formula  symmetry  case  theory  calculated band gap [eV]  experiment
hexagonal yttrium disilicide  -  -  MS2  0.00  YSi2 (phase not stated): band gap = 0 eV (metallic, no gap)
zinc blende boron arsenide  -  -1.5% biaxial strain in the (001) plane  PBE0@PBE  2.26  unstrained BAs (zincblende, F-43m): band gap = 1.82 eV
GaAl2P2As  P3m1  +1% biaxial strain in the (0001) plane  GW (G0W0@PBEsol)  2.01  -
zinc blende cadmium telluride  F-43m, #216  -  HSE06@PBE  1.46  band gap = 1.45 eV (298 K)
Rb2PtC2  P-3m1, #164  -1.5% biaxial strain in the (0001) plane  LDA  1.06  -
scandium niobate  P-4m2, #115  -  WC  1.86  ScNbO4 (monoclinic wolframite-type, P2/c): band gap = 4.8 eV (powder, UV-vis diffuse reflectance)
FeRhO3  R3c, #161  -  r2SCAN  1.10  -
RbLi2AsS4  I-42m, #121  -  HSE06  3.03  -
Al2AsSb  P-4m2, #115  at 1 GPa  r2SCAN  1.10  -
Li5Pb6  Immm, #71  -  PBE  0.00  -
indium oxide  R-3c, #167  on the lattice of Ti2O3  HSE03  4.03  unstrained In2O3 (Ia-3): optical gap = 3.7 eV
CuAlSbI  R3m, #160  -  HSE06  2.13  -